Compound, Symmetry, Case, experiment, Method, Remark, Result
Au8 Ir1, I4/mmm, "(1 1 0) surface, 6.1-Å-thick slab", -, r2SCAN+SOC, -, E_vac − EF 5.13 eV
Cd3Hg3S4Se2, P3m1, -, -, PET-OMAD-S+D3(BJ) (machine-learned potential), -, formation energy -0.40 eV/atom
La4 O7 Se3 Si2, I4_1/amd, "Se_{O} center, Wyckoff site 8e at 0, 0.25, 0.14, growth conditions giving the lowest defect formation energy", -, r2SCAN with HSE06 band edges, -, "E_f(q = 0, EF = E_VBM) 1.67 eV; E_f(q = -1, EF = E_VBM) 5.22 eV; E_f(q = -2, EF = E_VBM) 7.87 eV"
Ca1 Mg1 P2 Se6, R3, mobile holes (h⁺), -, HSE06 + spin-orbit coupling, -, thermopower S with 1e+18 carriers/cm³ at 900 K 787 μV K⁻¹; thermopower S with 1e+19 carriers/cm³ at 900 K 589 μV K⁻¹; thermopower S with 1e+20 carriers/cm³ at 900 K 391 μV K⁻¹; thermopower S with 1e+21 carriers/cm³ at 900 K 199 μV K⁻¹
VO2F, Cc, -, -, r²SCAN, -, ΔE(VB1–VB2) 0.00 eV
AcP5, P21/m, -, -, r²SCAN, -, electron density-of-states effective mass 0.58 m_0; conduction-band effective DOS at 300 K 1.1e+19 cm⁻³; energy offset of the second conduction band from the first 0.81 eV; hole mass 0.72 m_0; valence band DOS mass 0.98 m_0; effective density of states for holes at T = 300 K 2.4e+19 cm⁻³
Al5 Nb1 Ti2, I4/mmm, -, -, r²SCAN, -, unscreened plasma energy of the conduction electrons 3.70 eV; lowest bare plasma energy over all polarisations 3.32 eV; lowest plasmon energy 17.20 eV; percentage of solar radiation absorbed by an opaque slab 44 %; daylight transmission at 10 nm thickness 21 %; width of the photon-energy range with hyperbolic dispersion 0.00 eV
magnesium metagermanate (MgGeO3), P2_1/m, n-type carriers, -, r2SCAN + spin-orbit coupling, -, thermopower S with 1e+18 carriers/cm³ at 600 K -464 μV K⁻¹; thermopower S with 1e+19 carriers/cm³ at 600 K -270 μV K⁻¹; thermopower S with 1e+20 carriers/cm³ at 600 K -105 μV K⁻¹
Si1 Ta4, C2/m, -, -, r²SCAN, -, calculated band gap 0.00 eV
Sr3Al2(SeO3)6, R-3c, -, -, r²SCAN, -, energy above the convex hull 0.0 meV per atom; atomisation energy per atom 4.63 eV/atom; theoretical density 4.26 g/cm^3
Cu3 S1 Te3 V1, R3m, Cu_{V} center, -, r2SCAN with HSE06 band edges, -, unpaired electron count at charge -2 2
As2 Ba2 Mg1, Cmc2_1, mobile holes (h⁺), -, HSE06 + spin-orbit coupling, -, largest ratio of power factor to scattering time at 300 K with a thermopower of at least 100 μV/K in magnitude 4.3 ×10¹⁰ W/(m K² s)
MgGeN2, R3m, "+3% biaxial strain in the (10-10) plane, other dimensions held", "MgGeN2 (Pna21): band gap 4.28 eV (film, optical transmittance)", N12-SX, -, calculated lowest direct band-gap energy E_dir 1.332 eV
"silicon aluminum boron oxide glass (Al/(Si+Al+B) = 0.28, B/(Si+Al+B) = 0.2)", -, -, -, r2SCAN+rVV10, a learned potential made the glass; this method failed its lab check; its conductivities tend to be low, "thermal conductivity (Allen-Feldman, 600 K) 1.06 W/mK"
K0.5Na0.5TaO3/KTaO3 on K0.5Na0.5TaO3(001), -, -, -, a dielectric-dependent hybrid + spin-orbit coupling, this method failed a lab check: barrier for electrons, conduction-band offset (KTaO3 minus K0.5Na0.5TaO3) -0.127 eV
I6 Mg1 Tl4, Im-3m, -, -, r2SCAN+rVV10, -, bulk elastic modulus 15 GPa
La1 Mn2 O5, Pbam, -, -, r2SCAN+U, -, n(O 2p) per atom summed over filled states 4.9; band center ε_2p − E_VBM of occupied O states -2.66 eV
Au2 Co2 O5, C2/m, -, -, r2SCAN+U, -, theoretical density 9.22 g/cm^3; energy above the lowest-energy combination of other phases 55 meV per atom; density of states at the Fermi level 0.15 per eV per atom
Y2CuSb4, P-4m2, -, -, r2SCAN+rVV10, -, n(Y 4d) per atom summed over filled states 2.2; normalized first moment of the occupied Y 4d projected density of states about EF -2.58 eV; n(Cu 3d) per atom summed over filled states 9.7; normalized first moment of the occupied Cu 3d projected density of states about EF -3.64 eV; n(Sb 5s) per atom summed over filled states 1.6; normalized first moment of the occupied Sb 5s projected density of states about EF -9.36 eV
Bi1 Ti6 Zn1, P-6m2, -, -, r²SCAN, -, average Ti Bader charge 0.49 e; average Zn Bader charge -1.19 e; average Bi Bader charge -1.73 e
Cr4 Mn1 Te8 Zn1, F-43m, -, -, r2SCAN+rVV10 shifted to the HSE06 gap, -, long-wavelength refractive index 3.45; ε_inf 11.9; RI at 589 nm 3.84; photon energy at which the direct absorption coefficient reaches 1 μm⁻¹ 1.31 eV; calculated absorption onset relative to the band gap 0.97 eV; photon energy at which the direct absorption coefficient reaches 10 μm⁻¹ 1.54 eV
Ba1 Mg2 Sb2, Pnma, -, -, r2SCAN+rVV10, -, formation energy -0.92 eV/atom
O6 Te1 W1, R-3, mobile holes (h⁺), -, r2SCAN + spin-orbit coupling, -, thermopower S with 1e+18 carriers/cm³ at 600 K 809 μV K⁻¹; thermopower S with 1e+19 carriers/cm³ at 600 K 611 μV K⁻¹; thermopower S with 1e+20 carriers/cm³ at 600 K 412 μV K⁻¹; thermopower S with 1e+21 carriers/cm³ at 600 K 217 μV K⁻¹
"hafnium niobium tantalum oxide glass (Nb/(Hf+Nb+Ta) = 0.37, Ta/(Hf+Nb+Ta) = 0.13)", -, -, -, r2SCAN+rVV10, a learned potential made the glass, harmonic specific heat at 500 K 0.392 kJ/(kg K); harmonic specific heat at 600 K 0.406 kJ/(kg K)
C1 In2 N1 Y4, P-3m1, -, -, r²SCAN, -, maximum ρλ over the transport axes 484 ×10⁻¹⁶ Ω m²
SrGa6, P4/mmm, -, -, GGA-PBEsol, -, softest optical mode frequency at q = 0 (negative if unstable) -36.85 cm-1
Ge1 Hf1 Pt1, P6_3mc, -, -, GGA-PBEsol, -, formation energy -0.94 eV/atom
YF3, P63cm, -, -, r²SCAN, -, ΔE(VB1–VB2) 0.11 eV
Hf2ON2, Cmc21, -, -, evGW0 from r2SCAN, -, minimum direct band gap (evGW0) 4.97 eV
Rh1 Sb1 Se1, P2_13, -, -, r²SCAN, -, ε_inf 19.7; ionic part of the relative permittivity 5.28; refraction index 4.44; birefringence 0.000; sub-bandgap reflectance 0.399; clamped-ion polarisability 12.4 Å³ per formula unit
Ag3PS4, Pmn21, (101) surface, -, r²SCAN, -, specific surface energy 0.29 J/m2
Ti2Se, P63/mmc, -, -, r2SCAN+SOC, -, N(E) within ~0.2 eV of EF 0.669 states/eV per atom